HSE06 predicts that ordered Cd$_{0.8}$Hg$_{0.2}$Se$_{0.2}$Te$_{0.8}$ [R3m] has a calculated bandgap energy of 0.78 eV.
HSE06 gives Sr$_3$Al$_2$Sb$_4$ [C2/c] a calculated bandgap energy of 1.08 eV.
DD-RSH-CAM with spin-orbit coupling predicts that wurtzite zinc sulfide has a calculated bandgap energy of 4.12 eV. Experiment gives it a band gap of 3.91 eV (2H, 2 K, gap at Gamma).
r²SCAN gives Ce$_6$N$_5$ [C2/m] a calculated bandgap energy of 0.00 eV.
PBEsol gives LiNbRhTl [F-43m] a calculated bandgap energy of 0.74 eV.
r²SCAN predicts that InHfN$_2$ [R-3m] has a calculated bandgap energy of 0.00 eV.
HSE06 predicts that SnGeSi$_4$ [P3m1] (at a pressure of 8 GPa) has a calculated bandgap energy of 0.46 eV.
WC gives BeZn3Te4 [Pm] a calculated bandgap energy of 1.55 eV.
r²SCAN+SOC gives Pd$_2$Ag$_7$(10-10) [P-31m] (8.5 Å thick layer) a calculated bandgap energy of 0.00 eV.
HSE06 predicts that Ca$_2$NiMnO$_6$ [P312] has a calculated bandgap energy of 3.11 eV.
HISS predicts that Ga$_2$NSb [Pmc2$_1$] (-1.2% strain applied along the [100] axis) has a calculated bandgap energy of 0.00 eV.
r²SCAN gives Sr2Mg3O5 [Pmmm] a calculated bandgap energy of 3.48 eV.
HISS gives Zr2VC3 [I4/mmm] (on the lattice of Zr2TiC3) a calculated bandgap energy of 0.00 eV.
HSE06 predicts that ordered Ba$_{0.5}$Ca$_{0.5}$S [R-3m] has a calculated bandgap energy of 3.03 eV.
HSE06 predicts that Ba2PdSn [R3m] has a calculated bandgap energy of 0.00 eV.
HSE06 predicts that C40 titanium disilicide [P6$_2$22] (+1.5% strain applied along the [1-100] axis) has a calculated bandgap energy of 0.00 eV. Experimentally, unstrained TiSi2 (face-centred orthorhombic, Fddd) has a band gap of 0 eV (a metal, no gap).
HSE06 gives HfSe$_2$Cl$_{12}$ [Fdd2] a calculated bandgap energy of 4.09 eV.
HSE06 predicts that Ba3CaTiWO9 [P63mc] has a calculated bandgap energy of 4.52 eV.
HSE06 predicts that AuBi [Cmcm] has a calculated bandgap energy of 0.00 eV.
HSE03 predicts that ordered PbSi$_{0.6}$Ge$_{0.4}$ [Cm] has a calculated bandgap energy of 0.00 eV.
r²SCAN gives ScRh$_2$Si [I4/mmm] a calculated bandgap energy of 0.00 eV.
r²SCAN+U gives monoclinic manganese metavanadate a calculated bandgap energy of 1.29 eV. As measured, it has a band gap of 1.31 eV (powder, diffuse reflectance).
r²SCAN gives MgFeCo [Imma] a calculated bandgap energy of 0.00 eV.
r²SCAN gives La$_2$UPuN$_6$ [P2$_1$/c] a calculated bandgap energy of 0.76 eV.
optB88-vdW gives Cu3PS4 [Pmn21] (+0.8% biaxial strain in the (001) plane) a calculated bandgap energy of 0.95 eV.
HSE06 gives VPd5Te [P4/mmm] a calculated bandgap energy of 0.00 eV.
r²SCAN gives Sr3LaIn4 [P4/mmm] a calculated bandgap energy of 0.00 eV.
HSE06 predicts that YBeSiN3 [Cc] has a calculated bandgap energy of 2.84 eV.
HISS gives InScAl$_2$Sb$_4$ [I-4] a calculated bandgap energy of 1.75 eV.
r²SCAN predicts that Na$_2$LiB$_5$P$_2$O$_{14}$ [P2$_1$/m] has a calculated bandgap energy of 6.12 eV.
GW (G₀W₀@r²SCAN) predicts that AgCNS [C2/c] (-1.5% strain applied along the [100] axis) has a calculated bandgap energy of 3.83 eV. In the lab, AgCNS (C2/c) shows a band gap of 3.4 eV (powder, nanostructure, diffuse reflectance).
HSE06 predicts that ZnBe$_3$Se$_4$ [Pmm2] has a calculated bandgap energy of 3.36 eV.